DFT results

| formula | space group | case | functional | remark | result | expt. |
|---|---|---|---|---|---|---|
| film of Ta(110) on TaN-terminated Ta₂N(10−11) (ε-Fe2N type) | - | - | r²SCAN+rVV10 | - | work of interfacial separation per unit area 3.71 J m-2; adhesion energy Wad (capped at twice the metal's surface energy) 3.71 J m-2; Young's contact angle 73 deg; interface spacing 1.75 Å | - |
| Cmcm NiB(110) on I41/amd TiO2(101) | - | - | r²SCAN+rVV10 | - | d_min (film–substrate) 1.87 Å; interfacial dipole energy -0.62 eV | - |
| MgHg2Se2S | Cmc21 | - | r²SCAN+rVV10 | - | K0 55 GPa | - |
| Fe₂Pt | C2/m, #12 | - | DFT-r2SCAN | - | elastic modulus c44 47.8 GPa; elastic modulus c55 46.5 GPa; elastic modulus c66 67.2 GPa; elastic modulus c15 18.9 GPa; elastic modulus c25 -1.5 GPa; elastic modulus c35 -17.8 GPa | - |
| Fe₃Ga₄Al₃ | Im-3m, #229 | double counting: fixed, bands: pbesol, kelvin: 600 | PBEsol+DMFT at 600 K with a fixed double counting | - | magnetic-ion contribution to the states at the poorer edge of the DMFT gap (0 if there is no gap or a wide band sets it) 0.00 % | - |
| Sc₈GeAs₅ | I-4, #82 | antimony dopant on an arsenic site (Sb_As) (site 1 of 2), 1 out of 10 | DFT-r2SCAN | - | D(E) averaged from about 0.4 eV below to about 0.4 eV above EF 0.850 states/eV per atom | - |
| orthorhombic barium germanate | - | nitrogen dopant on an oxygen site (N_O), Wyck. 4a, frac. coords. 0.21 0.29 0.95, most defect-favoring growth limit | r²SCAN with HSE06 band edges | further charges may be stable | formation energy in the +2 charge state with the Fermi level at the valence band maximum 0.12 eV; formation energy in the +1 charge state with the Fermi level at the valence band maximum 1.25 eV; formation energy in the 0 charge state with the Fermi level at the valence band maximum 2.89 eV; formation energy in the -1 charge state with the Fermi level at the valence band maximum 5.20 eV | - |
| Ba3Nb5O15 | P4/mbm | - | r²SCAN+DMFT at 600 K, paramagnetic | - | effective mass enhancement from dynamical mean-field theory 1.09; Sommerfeld parameter γ per f.u. in dynamical mean-field theory (DMFT) 7.6 mJ/(mol K²); equal-time local moment from DMFT 1.356 μ_B; DMFT local moment m_loc on long timescales 0.07 μ_B; band gap of the paramagnetic state from DMFT 0.0 eV | - |
| Mg₂ZnN₂ | I4/mmm, #139 | - | DFT-r2SCAN | - | dω/dP of the highest-frequency phonon 4.4 cm-1/GPa; mode gamma of the highest-energy phonon 0.71; minimum Grüneisen coefficient of vibrational modes with wavenumbers of at least 50 cm-1 0.1; modulus of volume elasticity 118 GPa | - |
| C₁₀H₁₄Cl₂N₁₀O | P2/c, #13 | - | r²SCAN+rVV10 | - | mean atomic volume 9.8 Å³ per atom | volume = 10.00 Å³/atom (90 K, diffraction) |
| BiSbTe₂ | P3m1, #156 | - | r²SCAN+rVV10 | - | electron occupation of the 6s subshell per bismuth atom 1.9; Bi 6s-band center vs. EF (occupied states) -11.41 eV; electron occupation of the 6p subshell per bismuth atom 2.8; Bi 6p-band center vs. EF (occupied states) -3.83 eV; electron occupation of the 5s subshell per antimony atom 1.9; Sb 5s-band center vs. EF (occupied states) -9.33 eV | - |
| Mn₃B₂ | P4/mbm, #127 | - | DFT-r2SCAN | - | mean Mn Bader volume 9.2 Å3; mean B Bader volume 8.3 Å3 | - |